At the r²SCAN+rVV10 level, monoclinic Ba₆N₃Te (P2₁/m) shows a closest Ba–N contact distance of 2.46 angstrom and a closest Ba–Te contact distance of 3.44 angstrom.

At the DFT-PBEsol level, hexagonal TiPdGe (P-62m) (-0.5% uniaxial strain along [11-20]) shows an average volume per atom of 15.2 Å³ per atom. Measurements on unstrained TiPdGe (P-62m) find a volume of 15.52 Å³/atom (293 K, diffraction).

At the r²SCAN+rVV10 level, tetragonal Ba₄In₂Se₂S₅ (P4/mbm) (at 300 K) shows a 50% quantile of the κ_L-weighted phonon frequency distribution of 34 cm-1 and a 90% quantile of the κ_L-weighted phonon frequency distribution of 88 cm-1.

According to r²SCAN with HSE06 band edges, antisite strontium on the barium sublattice in rhombohedral Ba₂SrWO₆ (R-3) has a zero-phonon energy for electron capture at a centre of charge +2 of 3.38 eV.

At the r²SCAN+rVV10 level, non-crystalline Hf₀.₅₃Zr₀.₄₇O₁.₆₃N₀.₂₄ (remark: a learned potential made the glass; this method failed its lab check; its conductivities tend to be low) shows a thermal conductivity (Allen-Feldman, 600 K) of 1.06 W/m·K.

According to DFT-HSE06, monoclinic RbK₂Np₃S₈ (Cm) has a calculated band gap E_g of 1.39 eV.

At the DFT-r2SCAN level, monoclinic Sr₅Si₂N₆ (C2/m) shows an average volume per atom of 16.5 Å³ per atom.

According to DFT-r2SCAN, the (110) surface of CeCu4Al (Cmmm) has a surface energy of 1.36 J m⁻².

According to r²SCAN+rVV10, P63/mmc TlInS2(0001) on P63/mmc MoSe2(0001) has an interface separation energy of 0.213 J m⁻², a shortest nearest-neighbor distance across the interface of 3.52 angstrom and an interface dipole potential of -0.105 eV.

According to DFT-r2SCAN, orthorhombic Y₂Zn₅Si (Cmcm) has an optical absorption per unit volume of a small spherical particle in water between 400 and 700 nm of 14 μm²/μm³ and an optical absorption per unit volume of a small spherical particle in water between 700 and 1350 nm of 5.3 μm²/μm³.

According to DFT-HSE06, FeC6O4Cl2·3H2O (C2/c) has a calculated E_g (direct) of 1.26 eV.

At the DFT-HSE06 level, tetragonal Cu₂MoS₄ (P-42m) shows a calculated monolayer bandgap E_g of 2.09 eV.

According to r²SCAN+rVV10, cubic CuBr(110) grown on tetragonal AlInP₂(112) [zincblende (110)], lattice match 2 (remark: not checked against measurements) has a band offset VBM(CuBr) − VBM(AlInP₂) of 0.61 eV and a band offset CBM(CuBr) − CBM(AlInP₂) of -0.33 eV.

At the DFT-r2SCAN level, monoclinic LiY(CO₃)₂ (C2/c) shows a hole effective mass along a of 1.5 m_0, a hole eff. mass (b direction) of 4.9 m_0 and a hole effective mass perpendicular to the ab plane of 5.4 m_0.

At the DFT-r2SCAN level, tetragonal NbPd₉Al₂ (P4/mmm) shows a mean Bader atomic volume of niobium of 12.5 Å3, a mean Bader atomic volume of palladium of 16.6 Å3 and a mean Bader atomic volume of aluminum of 7.8 Å3.

According to r²SCAN+rVV10, monoclinic Rb₂Ce₂PaSe₆ (C2/m) has a V_zz(Rb) of -3.68 ×10²¹ V/m², an EFG asymmetry parameter η at the Rb site of 0.13, a magnitude of e²qQ/h at the Rb site of 11.9 MHz and a highest-frequency Rb NQR line of 5.95 MHz.

At the r²SCAN+rVV10 level, orthorhombic Cs₂LiGaP₂ (Ibam) shows an E_hull of 0.0 meV per atom, an atomisation energy per atom of 2.90 eV/atom and a density of 4.19 g/cm^3.

According to r²SCAN+rVV10, the rutile-type MgF₂(110)–In(101) interface has an interfacial spacing d of 2.46 angstrom.

At the DFT-r2SCAN level, orthorhombic BaAl₄O₇ (Pnma) (at 300 K) shows a lattice thermal conductivity along the a axis of 2.1 W/m·K, a lattice thermal conductivity along [010] of 1.5 W/m·K and a phonon thermal conductivity parallel to c of 2.7 W/m·K.

According to DFT-r2SCAN, rhombohedral NaMn(CN)₃ (R-3) has a hole effective mass in the ab plane of 3.1 m_0 and a hole mass parallel to the c-axis of 1.9 m_0.

At the r²SCAN + SOC level, Hf2Ni2GaBi (I-42d) (remark: The undoped crystal's own electrons and holes change the coefficient by 10 μV/K or more up to 10¹⁹ per cm³ at 600 K and up to 10²⁰ at 900 K, and the second set's often at heavier doping and lower temperature too. Those values, of which some even have their sign reversed, hang on the gap, and on giving electrons and holes the same relaxation time. HSE06 gives these bands a gap of 0.42 eV) shows an undoped electrical conductivity over relaxation time at 300 K of 0.00052 ×10¹⁸ per Ω m s, an undoped electrical conductivity over relaxation time at 600 K of 0.13 ×10¹⁸ per Ω m s and an undoped electrical conductivity over relaxation time at 900 K of 1.1 ×10¹⁸ per Ω m s.

According to DFT-r2SCAN, 6H-Ba₃SrTa₂O₉ has a density of 6.74 g/cm^3, a decomposition energy ΔE_d (compound minus competing phases) of -20 meV per atom and an atomisation energy per atom of 6.57 eV/atom.

At the r²SCAN+rVV10 level, rhombohedral AgScO₂(0001) on a rhombohedral ZnPtF₆(01-12) substrate shows an interface separation energy of 0.653 J m⁻², a shortest nearest-neighbor distance across the interface of 2.23 angstrom and an interface dipole potential of -2.72 eV.

At the DFT-r2SCAN level, tetragonal Ti₅NiRh₄ (P4/mmm) shows a closest Ti–Ni contact distance of 2.62 angstrom and a closest Ti–Rh contact distance of 2.67 angstrom.

At the r²SCAN+U+rVV10 level, orthorhombic CrOF (Cmcm) shows a saturation magnetic polarisation J_s of 0.93 T.

At the DFT-r2SCAN level, LaAgOSe (P4/nmm) shows a lattice thermal conductivity along the a axis at 300 K from the Boltzmann transport equation with r2SCAN of 2.32 W/m·K, a lattice thermal cond. κ_latt ∥ b (T = 300 K, r2SCAN, Boltzmann eq.) of 2.32 W/m·K, a κ_ph ∥ c (300 K, BTE, r2SCAN) of 0.54 W/m·K, a phonon mean-free-path at a normalised accumulated thermal conductivity of 0.5 at 300 K (Peierls–Boltzmann equation, r²SCAN) of 3.1 nm, a κ_L (avg., isotopically pure, 300 K, r2SCAN-BTE) of 1.73 W/m·K and a four-phonon (4ph) share of scattering among the phonons responsible for heat transport at 300 K from the Peierls–Boltzmann equation in r2SCAN of 15.7 %.

According to DFT-r2SCAN, the (101) surface plane of tetragonal Zr₂Zn (I4/mmm) (outermost layer Zr, subsurface Zn) has a Δz of surface Zr (positive away from the slab center) of -0.26 angstrom.

At the DFT-PBEsol level, monoclinic Ir₇Al₃ (C2/m) (+2% biaxial strain in the (010) plane, other dimensions held) shows a D(E) averaged from about 0.2 eV below to about 0.2 eV above E_F of 0.606 states/eV per atom, an elastic strain energy of 20.86 meV per atom and an average in-plane normal stress (+ tensile, − compressive) of 11.44 GPa.

At the DFT-r2SCAN level, HfAg4 (I4/m) shows a L* of 80, a color coordinate a* of 3, a yellowness (b*) of 5 and a CIE 1976 a,b chroma of 6.

At the DFT-r2SCAN level, hexagonal CuTa₄Se₈ (P6₃/mmc) shows a bare Drude plasma energy of 2.03 eV, a lowest of the three principal unscreened plasma energies of 0.89 eV, an energy of the lowest-lying plasmon of 1.15 eV, an energy width of the transparent range above the plasmon of 0.00 eV, a solar energy absorption of an opaque layer of 68 % and a daylight transmission at 10 nm thickness of 54 %.

According to DFT-r2SCAN, monoclinic Ca₃Zn₇Ga₄ (C2/m) has an elastic shear modulus of 45.2 GPa, an elastic modulus (E) of 110 GPa, a Poisson ratio of 0.21, a density of 5.54 g/cm^3, a bulk modulus B of 64.1 GPa and a universal anisotropy index A^U of 0.43.

At the DFT-r2SCAN level, tetragonal NiPdZn₂ (P4/mmm) shows a bulk resistivity times mean free path along the axis where the product is largest of 12.3 ×10⁻¹⁶ Ω m².